{"formula": "calcium carbonate", "sg": "P21/c", "xc": "hybrid DFT (HSE06)", "HSE06 integrated intensity of the strongest infrared band [km/mol per formula unit]": 840, "volume-normalized sum of all IR mode intensities calculated with HSE06 [km/mol per Å³]": 81.72, "HSE06 IR intensity ratio I_max/ΣI [%]": 21, "highest Γ-point phonon frequency without LO–TO splitting (HSE06) [1/cm]": 1326, "expt.": "CaCO3 (Pnma): highest zone-centre phonon = 1575 cm⁻¹ (298 K, Raman spectroscopy)"}